crystal & space group & system & observed & functional & result \\
\hline
rock-salt KBr & Fm-3m & - & linear thermal expansion coefficient = 38.5 10⁻⁶/K (rocksalt), Grüneisen parameter = 1.49 (high-temperature limit, thermal expansion data), heat capacity = 52.3 J/(mol K) (298 K), standard entropy = 95.9 J/(mol K) (298.15 K, evaluated compilation) & PET-OMAD-S (machine-learned potential) & direction-averaged CLTE at 300 K 42.18 ppm/°C; macroscopic Grüneisen parameter at 300 K 1.628; CP(T = 300 K) 52.12 J/(mol K); entropy at 298.15 K 97.70 J/(mol K) \\
sodium yttrium sulfide (NaYS2) & R3̄m, no. 166 & under 1 GPa & - & PET-OMAD-S (machine-learned potential) & min. optical phonon freq. at Γ (imag. as negative) 133.2 cm⁻¹; direction-averaged CLTE at 300 K 13.73 ppm/°C; CTE perpendicular to c at 300 K 13.69 ppm/°C; c-axis coefficient of thermal expansion (CTE) at 300 K 13.80 ppm/°C; macroscopic Grüneisen parameter at 300 K 1.268; CP(T = 300 K) 94.08 J/(mol K) \\
Li & Fm-3m & - & Li (Im-3m): linear thermal expansion coefficient = 46 10⁻⁶/K (298 K), Grüneisen parameter = 0.9 (298 K), heat capacity = 24.77 J/(mol K) (298.15 K); Li (Na type (bcc), Im-3m): standard entropy = 29.1 J/(mol K) (298 K) & PET-OMAD-S (machine-learned potential) & direction-averaged CLTE at 300 K 34.64 ppm/°C; macroscopic Grüneisen parameter at 300 K 0.751; CP(T = 300 K) 23.13 J/(mol K); entropy at 298.15 K 26.45 J/(mol K) \\
LaRhSi3 & I4mm & - & - & PBEsol, quasi-harmonic to first order, at constant pressure, with the electrons' part, if any & isobaric heat capacity Cp at 300 K (PBEsol) 115.0 J/(mol K) \\
MgZrGe & Pnma, no. 62 & element: Ge & - & a learned potential, harmonic, at constant volume, on a structure that the potential relaxed and DFT didn't & MLIP harmonic CV(298 K) 69.0 J/(mol K) \\
Ni₆Ge₂Si & P6̄2m, no. 189 & - & - & a learned potential, harmonic, at constant volume, on a structure that the potential relaxed and DFT didn't & MLIP harmonic CV(298 K) 203.4 J/(mol K) \\
Cd4TeSe3 & Cm & - & - & PBEsol & direction-averaged CLTE at 300 K 3.055 ppm/°C; macroscopic Grüneisen parameter at 300 K 0.330; CP(T = 300 K) 193.36 J/(mol K); entropy at 298.15 K 357.52 J/(mol K) \\
SrHf₂O₄F₂ & C2/c, no. 15 & - & - & r²SCAN+rVV10, harmonic & ratio of the frequencies just above and just below the lowest phonon gap in r2SCAN (1 for a gapless spectrum) 1; zero-point energy EZP from r2SCAN phonons 60.9 meV/atom; DFT (r2SCAN) vibrational entropy at T = 298 K 188.1 J/(mol K) \\
In₃NAs₂ & I4̄m2, no. 119 & - & - & PET-OMAD-S (machine-learned potential) & min. optical phonon freq. at Γ (imag. as negative) 42.29 cm⁻¹; direction-averaged CLTE at 300 K 6.649 ppm/°C; macroscopic Grüneisen parameter at 300 K 0.869; CP(T = 300 K) 138.12 J/(mol K); entropy at 298.15 K 207.48 J/(mol K) \\
half-Heusler MgNiSb & F-43m & - & - & PBEsol & min. optical phonon freq. at Γ (imag. as negative) 178.5 cm⁻¹; direction-averaged CLTE at 300 K 13.15 ppm/°C; macroscopic Grüneisen parameter at 300 K 1.697; CP(T = 300 K) 72.30 J/(mol K); entropy at 298.15 K 95.01 J/(mol K) \\
Ca₄Ge₃Si₂O₁₄ & P321, no. 150 & - & - & a learned potential, harmonic, on a structure that the potential relaxed and DFT didn't & ω_upper/ω_lower of the lowest phonon gap (MLIP, 1 if none) 1.14; EZP (ML potential) 78.8 meV/atom; S_vib (298 K, MLIP) 419 J/(mol K) \\
B2 AuZn & Pm3̄m, no. 221 & - & linear thermal expansion coefficient = 16.4 10⁻⁶/K (293 K), heat capacity = 52.6 J/(mol K) (298 K) & PBEsol & direction-averaged CLTE at 300 K 21.42 ppm/°C; macroscopic Grüneisen parameter at 300 K 3.462; CP(T = 300 K) 52.22 J/(mol K); entropy at 298.15 K 94.44 J/(mol K) \\